Computed values

r2SCAN+rVV10 predicts that CsKGeSe₂S (C2/m) has an electron effective mass along b of 0.74 mₑ, an effective electron mass at 19° to the ab-plane normal of 0.75 mₑ and a conduction-band effective mass at 19° from the a axis of 2.5 mₑ.
PET-OMat-S (machine-learned potential) predicts that CaGaAlSe4 (Cmcm) has a VRH shear modulus G of 16.10 GPa, an isotropic Young's modulus in the Voigt–Reuss–Hill (VRH) scheme of 42.95 GPa, a maximum zone-centre vibrational frequency of the computational cell of 369.1 1/cm, a VRH Poisson's ratio of 0.334, a longitudinal sound speed in the polycrystalline material of 4.037 km s⁻¹ and a polycrystalline transverse sound velocity of 2.017 km s⁻¹.
r²SCAN gives AgGa₆Al₂ (P6̄m2) a cell volume per atom of 17.3 Å^3/atom.
HSE06 gives Ba₅B₄TeO₁₄ (P4/mnc) a calculated band gap of 4.66 eV.
r²SCAN predicts that iron monoaluminide (FeAl) (Imma) has an elastic constant C11 of 171 GPa, an elastic constant C12 of 108 GPa, an elastic constant C13 of 128 GPa, an elastic constant C22 of 285 GPa, an elastic constant C23 of 23.0 GPa and an elastic constant C33 of 273 GPa.
r²SCAN gives Zr₂PTe (R3m) a free-carrier plasma energy without interband screening of 4.50 eV, a lowest plasmon energy of 18.42 eV, a solar energy absorption of an opaque layer of 50 %, a fraction of daylight transmitted by a 10-nm-thick film of 38 %, a width of the photon-energy range with hyperbolic dispersion of 0.00 eV and a mean imaginary part of the interband dielectric function from 800 to 2500 nm of 23.
r²SCAN predicts that LaEuIr2B2N2 (P4mm) has a CIELAB lightness of 71, a color coordinate a* of -1, a CIE b* of 11 and a colour coordinate C* (CIELAB) of 11.
r2SCAN+rVV10 gives VO(PO4) (P4/n) an energy above hull (E_hull) of 0.0 meV per atom, a cohesive energy per atom of 5.72 eV per atom and a volumetric mass density of 3.51 g/cm³.
HSE06 predicts that Sr₂CrPaS₆ (P2₁/c) has a calculated direct gap Eg^dir of 2.57 eV and a calculated band-gap energy (incl. SOC) of 2.39 eV.
As measured, MnSi (P213) has a = 4.557 Å (cubic). HSEsol predicts that B20 manganese monosilicide (P2₁3) has a unit-cell parameter a of 4.650 Å.
Experimentally, Ca (Fm-3m) has a volume of 43.93 Å³/atom (298 K, diffraction). PET-OMAD-S (machine-learned potential) predicts that hcp calcium has a cell volume per atom of 40.6 Å^3/atom.
r²SCAN predicts that Mg₂NiSi₂ (C2/m) has a free-carrier plasma energy without interband screening of 4.79 eV, a minimum unscreened plasma energy over polarizations of 3.89 eV, a lowest plasmon energy of 16.42 eV, a solar energy absorption of an opaque layer of 45 %, a fraction of daylight transmitted by a 10-nm-thick film of 26 % and a width of the photon-energy range with hyperbolic dispersion of 0.00 eV.